{"formula": "ScHf2Ir3", "sg": "P4/mmm, #123", "xc": "r2SCAN", "average volume per atom [Å³/atom]": 17.1}
{"formula": "Ba2MnZn2As2O2", "sg": "I4/mmm, #139", "xc": "r2SCAN", "average volume per atom [Å³/atom]": 19.3}
{"formula": "DyMg2Cu9", "sg": "P63/mmc, #194", "xc": "r2SCAN", "bulk modulus [GPa]": 114}
{"formula": "Li4CaLaInTe2", "sg": "P4/nmm, #129", "xc": "r2SCAN", "average volume per atom [Å³/atom]": 27.3}
{"formula": "Zr3NiCuAuAl3", "sg": "P-6, #174", "xc": "r2SCAN", "average volume per atom [Å³/atom]": 17.0}
{"formula": "TlF4", "sg": "C2/m, #12", "xc": "r2SCAN with spin–orbit coupling", "magnitude of the valence-band spin splitting [meV]": 0.00, "α (VB spin splitting) [eV Å]": 0.00, "conduction band spin-splitting energy [meV]": 0.00, "coefficient α of the linear-in-k spin splitting in the conduction band [eV Å]": 0.00}
{"formula": "Sc4Rh3Al", "sg": "P4/mmm", "xc": "r2SCAN", "abs. cross section per particle volume (small sphere in water, 400–700 nm) [μm²/μm³]": 19, "abs. cross section per particle volume (small sphere in water, 700–1350 nm) [μm²/μm³]": 6.7}
{"formula": "Mn2AlB2 MAB phase", "sg": "Cmmm, #65", "xc": "PBEsol", "lowest q = 0 optical phonon frequency ν_opt (minus sign if imaginary) [cm⁻¹]": 220.9}
{"formula": "Cs2LiTiCl6", "sg": "Immm", "xc": "r2SCAN+U+rVV10", "effective mass of electrons along the crystallographic a axis [m_0]": 2.0, "conduction-band effective mass along b [m_0]": 4.7, "effective electron mass in the c direction [m_0]": 16}
{"formula": "α-TeO2", "xc": "AM05", "mean high-frequency relative permittivity": 5.426, "orientationally averaged refractive index in the long-wavelength limit": 2.329, "extraordinary minus ordinary refractive index": 0.162, "measured": "electronic permittivity 5.38 (alpha, tetragonal paratellurite, single crystal, along c, 300 K, FT-IR reflectance), refractive index 2.26 (at 633 nm), size of the birefringence 0.16 (paratellurite, single crystal, at 589 nm)"}
{"formula": "C8H6O5Zn", "sg": "Pca21, #29", "xc": "r2SCAN+rVV10", "in-plane me* [m_0]": 4.1, "electron DOS effective mass [m_0]": 3.5, "NC (300 K) [cm⁻³]": 1.7e+20, "splitting between the lowest and second-lowest conduction bands [eV]": 0.00, "hole eff. mass [m_0]": 6.4, "in-plane hole mass [m_0]": 4.8}
{"formula": "Sc4CoPd3", "sg": "P4/mmm, #123", "xc": "r2SCAN", "cobalt electric field gradient (Vzz) [×10²¹ V/m²]": 1.60, "EFG asymmetry parameter η at the Co site": 0.00, "Co quadrupolar coupling constant CQ (absolute value) [MHz]": 16.3, "frequency of the uppermost Co NQR line [MHz]": 3.49}